DFT results

Within r2SCAN+U, KNaFeGeO4 (space group I-4) is found to have a shear modulus of 38 GPa and a Young's modulus of elasticity of 96 GPa.

Within r2SCAN+D3(BJ), Al2ZrN2 (space group R-3m) is found to have an atomic volume of 11.5 Å³ per atom.

Within r2SCAN, rhombohedral BiInO3 (space group #148) (at 300 K) is found to have an a-axis lattice thermal conductivity of a single 100 nm grain of 2.6 W/(m·K), a b-axis κph within one 100 nm crystallite of 2.6 W/(m·K) and a lattice thermal conductivity along the c axis within a single 100 nm grain of 2.0 W/(m·K).

tetragonal HfIrCuSn (space group #119) was studied in r2SCAN, where its atomic volume equals 16.7 Å³ per atom.

Within r2SCAN+rVV10, a Ru atom occupying a Fe lattice site in tetragonal FePt6Cu (space group #123) (1 in 4) is found to have a density of states N(E) averaged over approximately EF ± 0.4 eV of 0.811 states/eV per atom, a spin polarization P close to the Fermi level of -3.26 %, a total spin magnetic moment of the cell of 16.73 Bohr magnetons and a maximum spin magnetic moment on a single atom of 3.569 Bohr magnetons.

monoclinic Cr2(PO4)(P2O7) (space group #15) was studied in r2SCAN+U, where its F_vib(50 K) equals 95 meV/atom, its F_vib(100 K) equals 94 meV/atom, its F_vib(200 K) equals 89 meV/atom, its F_vib(298 K) equals 77 meV/atom, its F_vib(600 K) equals 11 meV/atom and its F_vib(1000 K) equals -128 meV/atom.

rhombohedral Y3Rh7Cu2 (space group #166) was studied in r2SCAN, where its volume-normalised absorption cross-section of a small spherical particle in water over 400–700 nm equals 14 μm²/μm³ and its volume-normalised absorption cross-section of a small spherical particle in water over 700–1350 nm equals 3.2 μm²/μm³.

Within r2SCAN + spin-orbit coupling, monoclinic AuGaSe2 (space group #9) is found to have a valence-band spin splitting of 12 meV, a valence-band linear Rashba/Dresselhaus spin-splitting coefficient of 0.25 eV Å and a spin-splitting energy ΔE (CB) of 33 meV.

Within r2SCAN, SrZnSn2 (space group P21/m) is found to have a shear modulus of 23.5 GPa, a Young's modulus of elasticity of 60.3 GPa, a Poisson's ratio (μ) of 0.28, a mass density of 5.93 g/cc, a bulk modulus −V(∂P/∂V) of 44.9 GPa and a universal elastic anisotropy index of 0.68.

hexagonal LaZn5 (space group #191) was studied in r2SCAN, where its ΔHf equals -0.35 eV/atom. When LaZn5 (P6/mmm) is measured, the formation enthalpy is -188 kJ/mol, or -0.325 eV per atom (at 298 K, by solution calorimetry in tin).

ScNi2 (space group Fd-3m) was studied in r2SCAN, where its ΔHf equals -0.49 eV/atom. In the lab, it shows a formation enthalpy of -129 kJ/mol, or -0.4457 eV/atom (powder, direct synthesis calorimetry).

Within r2SCAN+rVV10, OsAl2(001) [I4/mmm] on top of lanthanum oxide (110) [Ia-3] is found to have a work of separation per unit area of 1.47 J/m2, a shortest interatomic distance across the interface of 1.79 angstrom and an interfacial dipole of 2.37 eV.

Within r2SCAN, orthorhombic Sr3YScAs4 (space group #36) is found to have a computed smallest direct band-gap energy Eg,dir of 0.23 eV.

Within HSE06, monoclinic Fe(AsF3)2(AsF6)2 (space group #14) is found to have a magnitude of the largest Fe magnetic moment within atomic spheres of 3.50 Bohr magnetons.

monoclinic SrY5Se6 (space group #12) was studied in r2SCAN+rVV10, where its CIE 1976 lightness equals 73, its colour parameter a* equals 14, its CIELAB b* (+ yellow, − blue) equals 64 and its CIE 1976 a,b chroma equals 65.

Within a learned potential, melt-quenched amorphous Si0.73Sc0.2La0.07O1.29N0.38 is found to have a ρ of 3.048 g/cc, an atomic number density of 75.199 atoms/nm³ and a coordination number averaged over all cations of 4.521.